According to r2SCAN+rVV10, KIrSi (P4/nmm) has an E_f of -0.48 eV atom⁻¹.

According to TM, NbIr8 (I4/mmm) (remark: doubtful: it includes the strain energy of another functional's geometry) has an E_f of -0.22 eV atom⁻¹.

According to HSE06, Sc2S3 (C2/c) has an E_f of -2.15 eV atom⁻¹. When Sc2S3 (Fddd) is measured, the formation enthalpy is -1171.5 kJ/mol (298 K).

At the r²SCAN level, In2BiAs (P-4m2) shows an E_f of -0.19 eV atom⁻¹.

According to HSE06, Hg2BeSeTe2 (P3m1) (remark: doubtful: it includes the strain energy of another functional's geometry) has an E_f of -0.24 eV atom⁻¹.

At the r²SCAN level, HfCo4Ga3 (P4/mmm) shows an E_f of -0.30 eV atom⁻¹.

At the HSE06 level, TaMoCuPt (Pmmm) (remark: doubtful: it includes the strain energy of another functional's geometry) shows an E_f of -0.18 eV atom⁻¹.

According to r²SCAN, Sc3NS2 (P-3m1) has an E_f of -2.06 eV atom⁻¹.

According to r²SCAN, Ba2Au7Bi (P-4m2) has an E_f of -0.51 eV atom⁻¹.

At the r²SCAN level, Sr23MgZr4O32 (Cm) (no spin) shows an E_f of -3.13 eV atom⁻¹.

According to r²SCAN, Cu4AgZn2 (Immm) has an E_f of 0.00 eV atom⁻¹.

At the HSE06 level, Be3Hg2ZnS6 (P3m1) shows an E_f of -0.68 eV atom⁻¹.

At the r2SCAN+rVV10 level, Ra4Sb4Se11 (Pnnm) shows an E_f of -1.19 eV atom⁻¹.

According to r²SCAN, LaY3V4O16 (C222) has an E_f of -3.28 eV atom⁻¹.

According to r2SCAN+D3(BJ), HfSnSe2Te2 (Pm) has an E_f of -0.75 eV atom⁻¹.

According to r²SCAN, AuSn (Cmcm) has an E_f of -0.08 eV atom⁻¹. When AuSn (P63/mmc) is measured, the formation enthalpy is -30.5 kJ/mol, or -0.158 eV per atom (at 273 K, by metal solution calorimetry).

At the PBEsol level, BaSnCl4 (P4/mmm) shows an E_f of -1.82 eV atom⁻¹.

At the r²SCAN level, Ti4WMn5 (P4/mmm) shows an E_f of -0.09 eV atom⁻¹.

According to mBEEF, TiMoGe (P4/nmm) has an E_f of -0.19 eV atom⁻¹.

At the r2SCAN+rVV10 level, LiMnPa2Se6 (R3) shows an E_f of -1.35 eV atom⁻¹.

According to r²SCAN, ScNbInC (P-3m1) has an E_f of -0.63 eV atom⁻¹.

At the HSE06 level, Sr5Ga6O14 (P21/c) shows an E_f of -2.41 eV atom⁻¹.

According to r2SCAN+rVV10, AgSn2 (I4/mcm) (no spin) has an E_f of 0.11 eV atom⁻¹.

According to r2SCAN+rVV10, MgPo (P63/mmc) has an E_f of -0.71 eV atom⁻¹.